| Formula | Symmetry | System | Method | Remark | Result | lab value |
|---|---|---|---|---|---|---|
| V<sub>2</sub>TaSi<sub>2</sub> | P4/mbm | - | GGA-PBEsol | - | volume 13.7 Å³ per atom | - |
| Ti3PdC | Imma | - | r²SCAN | - | reflectance (450 nm) 48 %; reflectance (550 nm) 44 %; reflectance (633 nm) 49 %; reflectance (650 nm) 48 % | - |
| Ac<sub>2</sub>Hg<sub>3</sub>O<sub>6</sub> | C2/m | - | r²SCAN | - | electrons per atom (filled shells, O 2p) 4.9; band centre from the valence band top (filled shells, O 2p) -1.58 eV | - |
| Rb<sub>3</sub>ZnBr<sub>5</sub> | Pnma | - | r²SCAN+rVV10 | - | elastic constant (C44) 7.2 GPa; elastic constant (C55) 8.4 GPa; elastic constant (C66) 8.9 GPa | - |
| CrMoCN | P3m1 | - | r²SCAN+rVV10 | - | volume 9.2 Å³ per atom | - |
| MgCd<sub>4</sub>SeTe<sub>4</sub> (0 1 0) | Cm | film thickness 4.5 Å | GGA-PBEsol | - | surface ionization energy 5.56 eV | - |
| In<sub>4</sub>SnS<sub>8</sub> | R3m | - | r²SCAN | - | largest Pockels coefficient 4.59 pm/V; largest n3r 78.9 pm/V; largest n3r over the permittivity along the field 5.90 pm/V | - |
| BiGa<sub>2</sub>O<sub>2</sub>(AsO<sub>4</sub>) | C2/c | - | r²SCAN shifted to the HSE06 gap | - | refractive index at 589 nm (along b) 2.02; refractive index at 589 nm (at 11° from a) 2.06; refractive index at 589 nm (at 25° from c) 2.16 | - |
| MgIn2SnAs4 | I-42m | +1.5% biaxial strain in the (001) plane | LDA | - | lowest optical phonon at the zone centre (negative if imaginary) 55.96 cm⁻¹ | - |
| BaTiO(BO3)F | P1 | - | r²SCAN, of the electrons alone, at long wavelengths | - | birefringence 0.109; refractive index 1.839 | - |
| Ag<sub>2</sub>InGaTe<sub>4</sub> | I-42m | hole-type charge carriers | HSE06 + SOC | - | Seebeck coefficient at 300 K (doping 1e+18 per cm³) 342 μV/K; Seebeck coefficient at 300 K (doping 1e+19 per cm³) 187 μV/K; Seebeck coefficient at 300 K (doping 1e+20 per cm³) 93 μV/K; Seebeck coefficient at 300 K (doping 1e+21 per cm³) 32 μV/K | - |
| CsPuCl14 | C2 | - | r²SCAN+rVV10 | - | states at Fermi level with spin-orbit coupling 0.21 per eV per atom | - |
| NaCr<sub>2</sub>ThO<sub>8</sub> | I-4m2 | - | r²SCAN+U | - | mean electron mass 11.00 electron masses | - |
| MnPt5Cu2 | I4/mmm | - | r²SCAN | - | quadrupole coupling size (Cu) 2.53 MHz; highest NQR line (Cu) 1.26 MHz | - |
| SrScPO | Pmc2<sub>1</sub> | - | r²SCAN | - | powder d 13.0 pm/V; largest d with pump and harmonic polarised alike 28.0 pm/V; Miller ratio 0.144 pm/V | - |
| BN | P-62c | - | r²SCAN+rVV10 | - | volume 9.1 Å³ per atom | BN (F-43m): volume = 5.91 Å³/atom (diffraction) |
| P63mc AlN(10-10) on R-3m RbDyO2(0001) | - | - | r²SCAN+rVV10 | - | work of separation 0.317 J/m²; shortest distance across 3.20 Å; interface dipole 1.42 eV | - |
| MgHf<sub>3</sub>Co<sub>8</sub> | P3m1 | - | r²SCAN | - | energy of formation -0.21 eV per atom | - |
| SrCa<sub>2</sub>N<sub>2</sub> | P-3m1 | hole-type charge carriers | r²SCAN + SOC | - | Seebeck coefficient at 600 K (doping 1e+18 per cm³) 764 μV/K; Seebeck coefficient at 600 K (doping 1e+19 per cm³) 566 μV/K; Seebeck coefficient at 600 K (doping 1e+20 per cm³) 369 μV/K; Seebeck coefficient at 600 K (doping 1e+21 per cm³) 183 μV/K | - |
| SnGe<sub>2</sub>F<sub>6</sub> | C2/c | Sn-119 Mossbauer data | r²SCAN+rVV10 | - | isomer shift against CaSnO3 or SnO2 (Sn) 4.08 mm/s; quadrupole splitting (Sn) 1.23 mm/s; field gradient Vzz (Sn) -13.5 ×10²¹ V/m²; field gradient's asymmetry (Sn) 0.78 | - |
| BaS2O7 | P-1 | Ba vacancy, site 1h at 0.5 0.5 0.5 | r²SCAN with HSE06 band edges | further charges may be stable; From another starting structure this defect rearranged the whole cell, so a lower form exists, its energies are upper limits, and its levels may be wrong | unpaired electrons (charge -1) 1; unpaired electrons (charge -2) 0.00 | - |
| LaMnO<sub>3</sub> | P4/mbm | - | HSE | - | sizes of the largest moments within atomic spheres (Mn) 3.50 μB | LaMnO3 (Pnma): ordered moment = 3.7 μB (for Mn) |
| Fm-3m Al(111) on F-43m InAs(110) | - | - | r²SCAN+rVV10 | this method failed a lab check: work of separation | work of separation 0.837 J/m² | - |
| MgTe | P4<sub>2</sub>/mnm | T/K = 300 | r²SCAN+rVV10 | - | frequency below which heat is carried in 100 nm grains (50%) 46 cm-1; frequency below which heat is carried in 100 nm grains (90%) 91 cm-1 | - |
| La<sub>3</sub>S<sub>4</sub> contact to 3C-SiC(001) | - | - | r²SCAN with HSE06 band edges | this method failed its lab check | electron barrier 0.38 eV; hole barrier 1.84 eV | - |
| CaS<sub>2</sub>O<sub>7</sub> | P-1 | - | r²SCAN | - | electron Frohlich coupling 3.41; electron polaron binding 197 meV; electron polaron mass 1.4 m_e; mean longitudinal polar phonon 55 meV | - |
| ScCuZn | P-6m2 | - | r²SCAN | - | mean Bader basin volume (Sc) 11.4 Å³; mean Bader basin volume (Cu) 18.5 Å³; mean Bader basin volume (Zn) 18.5 Å³ | - |
| Cmcm SrSn(111) on Pnma Sr2Ge(001) | - | - | r²SCAN+rVV10 | this method failed a lab check: work of separation | work of separation 0.89 J/m² | - |
| La3YO6 | Ia-3 | - | fully quasi-harmonic phonons in HSE06 (with r²SCAN's k-mesh correction) | - | mean linear thermal expansion at 300 K in the full quasi-harmonic approximation by HSE06 8.2 10⁻⁶/K | - |
| CrMn<sub>2</sub>I<sub>6</sub> | C2/m | biaxial ε<sub>∥</sub> = -0.5%, (001) plane | PBEsol+DMFT | - | largest lasting moment of a d shell in the paramagnet 4.875 μB; largest instantaneous moment of a d shell 4.888 μB | - |
| β-SrHfS<sub>3</sub> (0 0 1) | - | terminated by 2 S over S, from the bulk band edges | HSE | - | surface ionization energy 6.50 eV | - |
| Cs₂Bi₂US₆ | C2/m | - | r²SCAN+rVV10 shifted to the HSE06 gap | - | refractive index at long wavelengths 2.32; electronic permittivity 5.37; refractive index at 589 nm 2.43; birefringence at long wavelengths 0.212; birefringence at 589 nm 0.259; onset of direct absorption at 1 per μm 3.18 eV | - |